crystal  space group  system  measured  theory  remark  result
Ca5GeSe6  C2/m  holes  -  HSE06 with spin–orbit coupling  -  Seebeck coefficient at 300 K (doping 1e+18 per cm³) 634 μV/K; Seebeck coefficient at 300 K (doping 1e+19 per cm³) 437 μV/K; Seebeck coefficient at 300 K (doping 1e+20 per cm³) 246 μV/K; Seebeck coefficient at 300 K (doping 1e+21 per cm³) 94 μV/K
BaCa3Mg8  R3m  -  -  DFT (r2SCAN)  -  permittivity at 633 nm (ε1) -14; permittivity at 633 nm (ε2) 6.3
TiYF₆  #225  -  -  PET-OMat-S (machine-learned potential)  -  shear modulus (Hill average) 32.54 GPa; Young's modulus (Hill average) 86.38 GPa; elastic constant C11 211.2 GPa; elastic constant C12 19.33 GPa; elastic constant C44 12.52 GPa; Poisson's ratio (Hill average) 0.327
Pd7GaAs2  I4/mmm  neutral As vacancy, 30-atom cell, from the pure elements  -  DFT (r2SCAN)  -  defect formation energy 2.0 eV
CaMg(SO4)2  P-3m1  -  -  hybrid DFT (HSE06)  -  electronic permittivity 2.43; refractive index 1.56; birefringence 0.032; reflectance below the gap 0.048; electronic polarisability 11.4 Å³ per formula unit
Pt₃PdSb₂  #12  -  -  DFT (r2SCAN)  -  interband ε2 (0.5 eV) 94; interband ε2 (0.75 eV) 59; interband ε2 (1 eV) 41; interband ε2 (1.25 eV) 34; interband ε2 (1.5 eV) 29; interband ε2 (2 eV) 20
YbCl2  P-3m1  -  YbCl2 (Pbca): volume 25.61 Å³/atom (diffraction)  HSE06+D3  -  volume 27 Å³/atom
SnPdAg₂F₈  #2  -  -  SevenNet-0 (machine-learned potential)  doubtful: it relaxed to a cell whose proportions differ from the given one's by over 8%  shear modulus (Hill average) 6.99 GPa; Young's modulus (Hill average) 19.61 GPa; Poisson's ratio (Hill average) 0.403; longitudinal speed of sound in a polycrystal 2.972 km/s; transverse speed of sound in a polycrystal 1.197 km/s; elastic Debye temperature 157.5 K
Cu2ZnO4  I41/a  -  -  DFT (r2SCAN)  -  mean Bader basin volume (Cu) 8.0 Å³; mean Bader basin volume (Zn) 10.4 Å³; mean Bader basin volume (O) 11.2 Å³
Bi₂Ga₄In₅  #12  -  -  DFT (r2SCAN)  -  unscreened plasma energy of free electrons 4.83 eV; least unscreened plasma energy over polarisations 4.09 eV; lowest plasmon 12.02 eV; plasmonic quality −ε1/ε2 at 633 nm 0.66; sunlight absorbed by an opaque piece 24 %; daylight through a 10 nm film 13 %
I-42d CaGeN2(101) on C2/c SrGa4O7(100)  -  -  -  r2SCAN+rVV10 with HSE06 band edges  -  valence offset (film less substrate) 1.33 eV; conduction offset (film less substrate) 0.96 eV
Pt₅S₃Se₅Te₂  #156  -  -  rev-vdW-DF2  doubtful: it includes the strain energy of another functional's geometry  energy of formation -0.4 eV/atom
cubic CdS (110)/InGaP₂ (112) [zincblende (110)] heterojunction, fit 2  -  -  -  hybrid DFT (HSE06)  not checked against measurements  valence offset (film less substrate) -1.01 eV; conduction offset (film less substrate) -0.69 eV
C4H5N2O3P  P21/c  -  volume 10.90 Å³/atom (293 K, diffraction)  rVV10  -  volume 10 Å³/atom
W₄Nb₃La₇O₃₀  #2  -  -  hybrid DFT (HSE06)  -  calculated least direct gap 4.87 eV; calculated band gap with spin-orbit coupling 4.80 eV; calculated least direct gap with spin-orbit coupling 4.81 eV
Y2Ir2In  Immm  +1.5% biaxial strain in the (100) plane  -  DFT (LDA)  -  volume 21 Å³/atom